DFT results

Crystal; Symmetry; System; lab value; Functional; Result
TaMo; Cmmm; -; -; MACE-MPA-0 (machine-learned potential); wavenumber of the lowest-lying optical phonon at the Brillouin zone centre (negative if imaginary) 160.0 cm-1
TaNb2C3; Immm; -2% biaxial strain in the (001) plane; -; PET-OMAD-S (machine-learned potential); wavenumber of the lowest-lying optical phonon at the Brillouin zone centre (negative if imaginary) 99.00 cm-1
alpha-Ti; No. 194; (0001) biaxial strain, ε = -0.8%; -; DFT (PBE); wavenumber of the lowest-lying optical phonon at the Brillouin zone centre (negative if imaginary) 128.9 cm-1
zinc-blende BP; F-43m; +1% uniaxial strain along [111]; "unstrained BP (F-43m): thermal conductivity = 350 W/(m K) (300 K), thermal conductivity = 540 W/(m K); unstrained BP (cubic, F-43m): thermal conductivity = 500 W/(m K) (298 K)"; DFT (PBEsol); "wavenumber of the lowest-lying optical phonon at the Brillouin zone centre (negative if imaginary) 797.9 cm-1; lattice thermal conductivity (κxx + κyy + κzz)/3 at 300 K 476.7 W/(m K); lattice contribution to the thermal conductivity normal to the c axis at 300 K 483.1 W/(m K); lattice thermal conductivity κL along c at 300 K 464.0 W/(m K); mean κ_lat of the monoisotopic crystal at T = 300 K 532.0 W/(m K)"